Simulation summary

Compound, Space group, System, Theory, Remark, Result, experiment
L21 Co2FeAl, -, "(110) slab, Co2FeAl-terminated, with Co2FeAl beneath", r2SCAN meta-GGA, -, outer atoms move out from slab middle (Fe) -0.09 Å; outer atoms move out from slab middle (Al) 0.05 Å; outer atoms move out from slab middle (Co) 0.01 Å, -
Se incorporated on Ge or Si sites at the boundary between the Ge layer and the underlying Si(001), -, sheet concentration of 1.69×10¹⁴ atoms/cm², HSE06 hybrid DFT, -, "energy relative to the main interface site (in place of Si, in the interior of Si) 0.00 eV; energy relative to the main interface site (in place of Si, in the third atomic layer of Si) 0.02 eV; energy relative to the main interface site (in place of Si, in the first atomic layer of Si) 0.00 eV; energy relative to the main interface site (in place of Ge, in the interior of Ge) 0.11 eV", -
hexagonal Ti2AlN, #194, +2% uniaxial deformation along [1-100], HLE17, -, computed band gap 0.00 eV, "unstrained Ti2AlN (MAX phase, P63/mmc): band gap 0 eV (a metal, no gap)"
A15 V3Ir, Pm-3n, +1.2% biaxial strain in the (110) plane, DFT (PBEsol), -, volume 13.5 Å³/atom, unstrained V3Ir (Pm-3n): volume 13.70 Å³/atom (diffraction)
monoclinic Mn2HfSe6, #12, -, r2SCAN+rVV10, -, "rms displacement at 298 K (Mn, a) 0.106 Å; rms displacement at 298 K (Mn, b) 0.085 Å; rms displacement at 298 K (Mn, c) 0.099 Å; rms displacement at 298 K (Hf, a) 0.115 Å; rms displacement at 298 K (Hf, b) 0.083 Å; rms displacement at 298 K (Hf, c) 0.111 Å", -
MgZnNiMnTi4O12, P1, -, spin-polarised G0W0@HSE06 (with r2SCAN+U's spin-orbit coupling added), -, splitting of the conduction edge between the spins by G0W0 from HSE06 with spin-orbit coupling 0.00 eV; band gap by G0W0 from HSE06 with spin-orbit coupling 4.12 eV; margin from the conduction edge up to the lowest empty d level by G0W0 from HSE06 with spin-orbit coupling 0.00 eV, -
tetragonal Th5Fe4OsC5H5, #84, "double counting: fixed, bands: r2scan, kelvin: 600", r2SCAN+DMFT at 600 K with a fixed double counting, -, "magnetic ions' share of the states at the poorer edge of the gap by DMFT, taken as 0 if there is no gap or a wide band sets it 0.00 %", -
non-crystalline In17Te83, -, -, r2SCAN+rVV10, a learned potential made the glass, density 5.765 g/cm³; Young's modulus 22.110 GPa; mean coordination 2.805; mean bond length 2.871 Å; formation energy -0.069 eV/atom, -
orthorhombic TaNiRuCu, #47, -, r2SCAN meta-GGA, -, shear modulus 107 GPa; Young's modulus 280 GPa; Poisson ratio 0.31; density 12.7 g/cm³; hydrostatic bulk modulus 240 GPa; universal anisotropy index 0.87, -
tetragonal K2ThI2Br4, #139, -, r2SCAN+rVV10, -, "electrons per atom (filled shells, K 3p) 6.0; band centre from the valence band top (filled shells, K 3p) -12.99 eV; electrons per atom (filled shells, Th 6d) 2.3; electrons per atom (filled shells, Th 5f) 0.7; band centre from the valence band top (filled shells, Th 5f) -0.82 eV; electrons per atom (filled shells, I 5p) 5.4", -
monoclinic Mg3Rh2Zn4, #12, -, r2SCAN meta-GGA, -, "electrons per atom (filled shells, Rh 4d) 8.9; band centre from the Fermi level (filled shells, Rh 4d) -2.24 eV; electrons per atom (filled shells, Zn 3d) 10; band centre from the Fermi level (filled shells, Zn 3d) -7.47 eV", -
cubic ScRh3, #221, "(111) slab, ScRh3-terminated, with ScRh3 beneath", r2SCAN meta-GGA, -, surface energy 1.99 J/m2, -
monoclinic Rb2OsBr4Cl2, #12, -, r2SCAN+rVV10, -, mean spins with what they induce (Os) 2 μB, -
tetragonal Li2PbGeS4, #121, -, r2SCAN+rVV10, -, density 4.25 g/cm³; energy above competing phases -21 meV/atom; cohesive energy 3.79 eV/atom, "density 4.244 g/cm³ (tetragonal, 173 K, calculated from X-ray cell)"
monoclinic Mg2In6Ga, #12, -, r2SCAN meta-GGA, -, colour CIELAB (L*) 96; colour CIELAB (a*) 0.00; colour CIELAB (b*) 0.00; colour CIELAB (C*) 0.00, -
A-site-ordered perovskite LaCu3Cr4O12, -, -, r2SCAN meta-GGA, -, bulk modulus 228 GPa, -
tetragonal IrVO4, #109, "double counting: following, bands: r2scan, kelvin: 600", r2SCAN+DMFT at 600 K, -, "magnetic ions' share of the states at the poorer edge of the gap by DMFT, taken as 0 if there is no gap or a wide band sets it 0.00 %", -
triclinic In2SiS3, #2, "two-dimensional crystal, 2-layer-thick film", MS0, -, computed band gap 2.15 eV, -
tetragonal BaPr2In2O7, #136, -, r2SCAN meta-GGA, without LO-TO splitting, highest zone-center phonon 677 cm-1, -
monoclinic Na4MgTeO6, #5, "O vacancy, 4c position, (x, y, z) = (0.23, 0.48, 0.3)", r2SCAN with HSE06 band edges, further charges may be stable, emission width at 300 K (hole capture at charge 0) 0.69 eV, -
Mg4B6O12Se, I-43m, at 600 K, r2SCAN meta-GGA, -, cubic forces at classical thermal displacements percent of harmonic 16; four phonon percent of heat carrying phonons scattering 7; tunnelling percent of conductivity 14, -
Ag3SbS2Te2, C2, -, r2SCAN meta-GGA, doubtful: the gap is so narrow that the bands may be inverted, electron effective mass 0.09 m_e, -
rhombohedral Sr3Ag7Zn2, #166, -, r2SCAN meta-GGA, -, permittivity at 633 nm (ε1) -14; permittivity at 633 nm (ε2) 8.9, -
Ti2Ni4ZnAl, P-3m1, -3.6% uniaxial strain along [1-100], r2SCAN meta-GGA, -, lattice constant a 3.896 Å; lattice constant c 7.638 Å; density 6.834 g/cm³; mean distance to the nearest neighbour 2.391 Å; shortest distance from Zn to its first shell of neighbours 2.349 Å; longest distance from Zn to its first shell of neighbours 2.393 Å, -
C6H11N3, C2/c, "N vacancy, site 8f at 0.22 0.03 0.06", r2SCAN+rVV10 with HSE06 band edges, -, transition level above valence band (+1/-1) 3.06 eV; transition level below conduction band (+1/-1) 2.31 eV, -
tetragonal TmBi2O4Br, #123, "biaxial ε∥ = -1.5%, (001) plane", MACE-MPA-0 (machine-learned potential), -, "energy relative to the unstrained cell 5.571 meV/atom; mean in-plane stress, positive in tension -3.453 GPa", -
C3H7SbO2, P-1, -, r2SCAN+D3(BJ), -, volume 11.6 Å³/atom, -
cubic antiperovskite Ca3AuN, -, -, r2SCAN meta-GGA, -, shear modulus 32 GPa; Young's modulus 82 GPa, -
tetragonal Ta5W3, #123, -, HSE06 hybrid DFT, -, density of states within about 0.2 eV of the Fermi level 0.751 states/eV per atom, -
Si→As substitution at the Er3Si5(0001)/Si(111) junction interface, -, sheet concentration of 1.3×10¹⁴ atoms/cm², r2SCAN meta-GGA, a lone dopant may differ; an idealized interface; this method failed its lab check, "energy relative to the main interface site (in place of Si, in the interior of Si) 0.79 eV; energy relative to the main interface site (in place of Si, in the sixth atomic layer of Si) 0.77 eV; energy relative to the main interface site (in place of Si, in the third atomic layer of Si) 0.73 eV; energy relative to the main interface site (in place of Si, in the first atomic layer of Si) 0.20 eV; energy relative to the main interface site (in place of Si, in the second atomic layer of Er3Si5) 0.00 eV; energy relative to the main interface site (in place of Si, in the interior of Er3Si5) -0.57 eV", -
Hf4MoPd3, P4/mmm, -, r2SCAN meta-GGA, -, field gradient Vzz (Mo) 11.7 ×10²¹ V/m²; field gradient's asymmetry (Mo) 0.00; quadrupole coupling size (Mo) 6.21 MHz; highest NQR line (Mo) 1.86 MHz, -
rhombohedral Ti2Nb2C3, #166, -, r2SCAN meta-GGA, -, bulk modulus 242 GPa, -